Measurements on TiAl3 (DO_22, I4/mmm) at ambient pressure find a Young's modulus of 216 GPa (298 K). Measurements on TiAl3 (tI8, I4/mmm) at ambient pressure find a shear modulus of 93 GPa (polycrystal, average of single-crystal constants). Measurements on TiAl3 (tetragonal, I4/mmm) at ambient pressure find a C11 of 217.7 GPa (single crystal), a C12 of 57.7 GPa (single crystal), a C13 of 45.5 GPa (single crystal) and a C33 of 217.5 GPa (single crystal). D022 titanium trialuminide (space group I4/mmm, tetragonal) (at 6 GPa) was studied in PET-OMAD-S (machine-learned potential), where its shear modulus (Hill average) equals 95.54 GPa, its Young's modulus (Hill average) equals 227.8 GPa, its elastic constant C11 equals 218.0 GPa, its elastic constant C12 equals 100.1 GPa, its elastic constant C13 equals 58.98 GPa and its elastic constant C33 equals 237.8 GPa.
Ga3AlP4 (space group P-4m2, tetragonal) was studied in PET-OMAD-S (machine-learned potential), where its shear modulus (Hill average) equals 44.02 GPa, its Young's modulus (Hill average) equals 111.5 GPa, its elastic constant C11 equals 147.1 GPa, its elastic constant C12 equals 31.33 GPa, its elastic constant C13 equals 59.52 GPa and its elastic constant C33 equals 119.4 GPa.
niningerite (magnesium sulfide) was studied in PBEsol+D3(BJ), where its shear modulus (Hill average) equals 61.43 GPa, its Young's modulus (Hill average) equals 147.8 GPa, its elastic constant C11 equals 180.8 GPa, its elastic constant C44 equals 54.51 GPa and its transverse speed of sound in a polycrystal equals 4.726 km/s.
Experiment gives GaN (F-43m) a C11 of 285 GPa (4.7 K, picosecond acoustics). Experiment gives GaN (F-43m) a Young's modulus of 293 GPa (film, Berkovich nanoindentation), a C12 of 149 GPa (film, 515 nm, 295 K, surface Brillouin scattering) and a C44 of 157.7 GPa (film, 515 nm, 295 K, surface Brillouin scattering). Experiment gives GaN (P63mc) a shear modulus of 118 GPa. zinc-blende GaN (space group F-43m) was studied in PBEsol, where its shear modulus (Hill average) equals 105.2 GPa, its Young's modulus (Hill average) equals 266.0 GPa, its elastic constant C11 equals 270.0 GPa, its elastic constant C12 equals 147.1 GPa and its elastic constant C44 equals 150.8 GPa.
Within PET-MAD-S 1.6 (machine-learned potential), WIrGe2 (space group Fm-3m) is found to have a shear modulus (Hill average) of 57.79 GPa, a Young's modulus (Hill average) of 159.5 GPa, an elastic constant C11 of 346.1 GPa, an elastic constant C12 of 158.8 GPa, an elastic constant C44 of 41.40 GPa and a Poisson's ratio (Hill average) of 0.380.
Within PET-OMAD-S (machine-learned potential), Rb2BrCl (space group P4/mmm, tetragonal) is found to have a shear modulus (Hill average) of 7.64 GPa, a Young's modulus (Hill average) of 19.54 GPa, a highest zone-centre vibration of the computed cell of 102.2 cm⁻¹, an energy of mixing from RbCl and RbBr in the Fm-3m structure of 8.014 meV/atom, a Poisson's ratio (Hill average) of 0.280 and a longitudinal speed of sound in a polycrystal of 2.815 km/s.
Within MACE-MPA-0 (machine-learned potential), BaSnHfZrO6 (space group R3m) is found to have a shear modulus (Hill average) of 59.31 GPa, a Young's modulus (Hill average) of 154.4 GPa, an elastic constant C11 of 235.7 GPa, an elastic constant C12 of 95.23 GPa, an elastic constant C13 of 78.06 GPa and an elastic constant C33 of 201.5 GPa.
cubic perovskite sodium zinc fluoride was studied in PBEsol, where its shear modulus (Hill average) equals 31.28 GPa, its Young's modulus (Hill average) equals 83.24 GPa, its elastic constant C11 equals 145.1 GPa, its elastic constant C12 equals 50.17 GPa and its elastic constant C44 equals 23.52 GPa.
Within PBEsol, Zn2STe (space group P3m1, trigonal) (+2% biaxial strain in the (0001) plane) is found to have a shear modulus (Hill average) of 25.68 GPa, a Young's modulus (Hill average) of 66.38 GPa, an elastic constant C11 of 86.22 GPa, an elastic constant C12 of 36.62 GPa and an elastic constant C13 of 31.23 GPa.
Cu2GaBS4 (space group I-4) was studied in PET-MAD-S 1.6 (machine-learned potential), where its shear modulus (Hill average) equals 46.60 GPa, its Young's modulus (Hill average) equals 119.7 GPa, its elastic constant C11 equals 132.1 GPa, its elastic constant C12 equals 71.17 GPa, its elastic constant C13 equals 73.54 GPa and its elastic constant C33 equals 133.3 GPa.
In the lab, MgAgSb (I-4c2) shows a Young's modulus of 55 GPa (polycrystal, nanostructure, indentation). Within PET-OMAD-S (machine-learned potential), MgAgSb (space group F-43m) is found to have a shear modulus (Hill average) of 15.18 GPa, a Young's modulus (Hill average) of 42.10 GPa, an elastic constant C11 of 69.04 GPa, an elastic constant C12 of 58.23 GPa, an elastic constant C44 of 29.36 GPa and a highest zone-centre vibration of the computed cell of 194.7 cm⁻¹.
Cd2SeS (space group Cm) was studied in PET-OMAD-S (machine-learned potential), where its shear modulus (Hill average) equals 15.49 GPa, its Young's modulus (Hill average) equals 42.49 GPa, its highest zone-centre vibration of the computed cell equals 272.9 cm⁻¹, its energy of mixing from CdSe and CdS in the P63mc structure equals 5.434 meV/atom, its Poisson's ratio (Hill average) equals 0.372 and its longitudinal speed of sound in a polycrystal equals 3.790 km/s.
Within PBEsol, InGaN2 (space group P-4m2, tetragonal) is found to have a shear modulus (Hill average) of 73.93 GPa, a Young's modulus (Hill average) of 191.9 GPa, an elastic constant C11 of 282.4 GPa, an elastic constant C12 of 60.35 GPa and an elastic constant C13 of 130.2 GPa.
LuNi2Ga2 (space group I4/mmm, tetragonal) was studied in PET-OMat-S (machine-learned potential), where its shear modulus (Hill average) equals 26.95 GPa, its Young's modulus (Hill average) equals 74.82 GPa, its elastic constant C11 equals 118.7 GPa, its elastic constant C12 equals 102.7 GPa, its elastic constant C13 equals 104.0 GPa and its elastic constant C33 equals 157.2 GPa.
Measurements on CsCl (CsCl type, Pm-3m) find a shear modulus of 10.14 GPa (286 K, Hill average from single-crystal constants, ultrasonic pulse). Measurements on CsCl (Pm-3m) find a Young's modulus of 25 GPa. Within LDA, β-cesium chloride is found to have a shear modulus (Hill average) of 7.49 GPa, a Young's modulus (Hill average) of 19.93 GPa, an elastic constant C11 of 47.02 GPa, an elastic constant C12 of 5.83 GPa and an elastic constant C44 of 3.19 GPa.
Within r2SCAN, HgZn3Te4 (space group P3m1, trigonal) is found to have a shear modulus (Hill average) of 21.23 GPa, a Young's modulus (Hill average) of 55.22 GPa, an elastic constant C11 of 74.38 GPa, an elastic constant C12 of 33.52 GPa and an elastic constant C13 of 26.07 GPa.
Within PET-OMat-S (machine-learned potential), Hf2Zr2N3 (space group R3m, rhombohedral) is found to have a shear modulus (Hill average) of 94.84 GPa, a Young's modulus (Hill average) of 244.6 GPa, an elastic constant C11 of 353.8 GPa, an elastic constant C12 of 117.9 GPa, an elastic constant C13 of 108.3 GPa and an elastic constant C33 of 369.0 GPa.
TaMo (space group Pm-3m, cubic) was studied in PET-OMAD-S (machine-learned potential), where its shear modulus (Hill average) equals 53.22 GPa, its Young's modulus (Hill average) equals 147.5 GPa, its highest zone-centre vibration of the computed cell equals 226.3 cm⁻¹, its energy of mixing from Mo and Ta in the Im-3m structure equals -171.0 meV/atom, its Poisson's ratio (Hill average) equals 0.386 and its longitudinal speed of sound in a polycrystal equals 4.503 km/s.
YScAlN3 (space group P3m1, trigonal) was studied in PET-OMat-S+D3(BJ) (machine-learned potential), where its shear modulus (Hill average) equals 119.9 GPa, its Young's modulus (Hill average) equals 299.5 GPa, its elastic constant C11 equals 365.2 GPa, its elastic constant C12 equals 134.2 GPa, its elastic constant C13 equals 94.75 GPa and its elastic constant C33 equals 415.8 GPa.
In the lab, unstrained CdF2 (fluorite, Fm-3m) shows a shear modulus of 32.62 GPa (295 K, Hill average of single-crystal constants, ultrasonic pulse), a C11 of 182.7 GPa (single crystal, 300 K, ultrasonic), a C12 of 66.2 GPa (single crystal, 295 K), a C44 of 21.7 GPa (single crystal, 300 K, ultrasonic) and a Poisson's ratio of 0.36 (295 K, Hill average of single-crystal constants, ultrasonic pulse). Within PET-OMAD-S (machine-learned potential), cubic cadmium fluoride (on the lattice of HgF2) is found to have a shear modulus (Hill average) of 16.20 GPa, a Young's modulus (Hill average) of 45.16 GPa, an elastic constant C11 of 134.8 GPa, an elastic constant C12 of 39.01 GPa, an elastic constant C44 of 6.20 GPa and a Poisson's ratio (Hill average) of 0.394.
Y2TaNbO8 (space group P2) was studied in MACE-MPA-0 (machine-learned potential), where its shear modulus (Hill average) equals 61.53 GPa, its Young's modulus (Hill average) equals 160.7 GPa, its highest zone-centre vibration of the computed cell equals 766.3 cm⁻¹, its energy of mixing from YNbO4 and YTaO4 in the P2/c structure equals 0.511 meV/atom, its Poisson's ratio (Hill average) equals 0.306 and its longitudinal speed of sound in a polycrystal equals 5.904 km/s.
AlBNP (space group P3m1) (-0.5% uniaxial strain along [1-100]) was studied in PBEsol, where its shear modulus (Hill average) equals 115.1 GPa, its Young's modulus (Hill average) equals 282.8 GPa, its energy relative to the unstrained cell equals 0.315 meV/atom, its uniaxial stress, positive in tension equals -1.714 GPa and its Poisson's ratio (Hill average) equals 0.228.
In the lab, P (white, I-43m) shows a shear modulus of 1.77 GPa and a Young's modulus of 4.61 GPa. A7 phosphorus (space group R-3m, rhombohedral) was studied in LDA (remark: doubtful: differences from other cells or methods may come from unequal k-meshes, smearings or other settings), where its shear modulus (Hill average) equals 74.80 GPa, its Young's modulus (Hill average) equals 165.1 GPa, its elastic constant C11 equals 201.9 GPa, its elastic constant C12 equals 54.97 GPa, its elastic constant C13 equals 17.77 GPa and its elastic constant C33 equals 95.26 GPa.
RuPd (space group P4/mmm, tetragonal) was studied in PET-OMAD-S (machine-learned potential), where its shear modulus (Hill average) equals 127.7 GPa, its Young's modulus (Hill average) equals 329.5 GPa, its highest zone-centre vibration of the computed cell equals 232.7 cm⁻¹, its Poisson's ratio (Hill average) equals 0.290, its longitudinal speed of sound in a polycrystal equals 5.905 km/s and its transverse speed of sound in a polycrystal equals 3.209 km/s.